crystal & symmetry & case & theory & remark & result & experimental value \\
\hline
melt-quenched amorphous Co0.57B0.33Ni0.1 & - & - & r²SCAN & a learned potential made the glass & ρ 7.954 g/cc; CN_avg 11.75; mean bond length 2.326 Å; energy of formation from the elements -0.030 eV per atom & - \\
Sr4Ir6O19 & I23 & - & r²SCAN & - & density of electronic states at εF 0.20 per eV per atom & - \\
BaCaAl & I4mm, no. 107 & - & r²SCAN & - & ε2 at 0.5 eV excluding the intraband (Drude) term 54; ε2 at 0.75 eV excluding the intraband (Drude) term 54; ε2 at 1 eV excluding the intraband (Drude) term 42; ε2 at 1.25 eV excluding the intraband (Drude) term 24; ε2 at 1.5 eV excluding the intraband (Drude) term 17; ε2 at 2 eV excluding the intraband (Drude) term 9.8 & - \\
HgAl4As4S & R3m, no. 160 & - & PBEsol & - & formation enthalpy -0.4 eV per atom & - \\
Sr2Ca2Pd3 & C2/m, no. 12 & - & r²SCAN & metallic, and in good metals electrons carry most of the heat & B/G 2.65; longitudinal wave velocity 3.27 km s⁻¹; shear wave velocity 1.64 km s⁻¹; Debye-averaged speed of sound 1.84 km s⁻¹; Debye temperature (ΘD) 182 K; minimum lattice thermal conductivity 0.40 W/(m K) & - \\
LaYZn2As2O2 & P4mm & N on O's site & HSE06 & - & acceptor level (0/−1) above Ev 0.01 eV; acceptor level (0/−1) below Ec 1.56 eV & - \\
MgCu2-type BaPd2(110) surface & - & terminated by half a layer of Pd over BaPd & r²SCAN & - & scalar surface stress ½ Tr f (positive if tensile) 0.8 N/m & - \\
Pd2Cu2Ag2Au & C2/m & - & r²SCAN & - & C44 50.9 GPa; C55 32.1 GPa; C66 62.7 GPa; C15 -21.0 GPa; C25 3.9 GPa; C35 20.7 GPa & - \\
K3Pd3As2 & R-3m & - & r²SCAN+rVV10 & - & ε2 at 3 eV excluding the intraband (Drude) term 4.0; ε2 at 5 eV excluding the intraband (Drude) term 3.9 & - \\
K2ThIrO6 & Fm-3m & - & r²SCAN & - & Ir 5d PDOS per atom integrated over occupied states 5.9; barycentre of the filled part of the Ir 5d band referenced to the valence band edge Ev -5.10 eV; O 2p PDOS per atom integrated over occupied states 4.8; barycentre of the filled part of the O 2p band referenced to the valence band edge Ev -2.69 eV & - \\
CdSO4 & Cmcm, no. 63 & - & r²SCAN & - & formation enthalpy -1.5 eV per atom & CdSO4 (Pmn21): formation enthalpy = -933.2 kJ/mol (powder, standard thermochemical table) \\
Sc4Ru2GaSn & R-3m, no. 166 & - & r²SCAN & - & unscreened free-carrier plasma energy ħω_p 4.00 eV; ħω of the lowest plasmon 15.50 eV; absorptance averaged over the solar spectrum in the opaque limit 47 %; visible light transmission (VLT) through a 10 nm film 30 %; hyperbolic bandwidth 0.00 eV; average imaginary part of the interband relative permittivity (800–2500 nm) 30 & - \\
ScMoB2 & Pmc21, no. 26 & - & r²SCAN & - & EFG tensor eigenvalue Vzz for Sc 0.89 ×10²¹ V/m²; electric field gradient asymmetry η at the scandium nucleus 0.34; absolute value of the nuclear quadrupole coupling constant of scandium 4.76 MHz; highest NQR transition frequency for Sc 1.01 MHz; EFG tensor eigenvalue Vzz for Mo 7.52 ×10²¹ V/m²; electric field gradient asymmetry η at the molybdenum nucleus 0.39 & - \\
CrGeSe3 & R-3 & at 300 K & r²SCAN+rVV10 & - & κph ∥ a 19 W/(m K); κ_lat (b axis) 19 W/(m K); κph ∥ c 2.0 W/(m K) & - \\
Li2CaHfCl8 & P-1, no. 2 & - & r²SCAN+rVV10 & - & splitting of the top two valence bands 0.05 eV & - \\
ScPd2Ag & P4/mmm, no. 123 & neutral Ag vacancy, Ag-rich & r²SCAN & - & unrelaxed E_form 1.12 eV; ΔM_tot 0.0 μ_B & - \\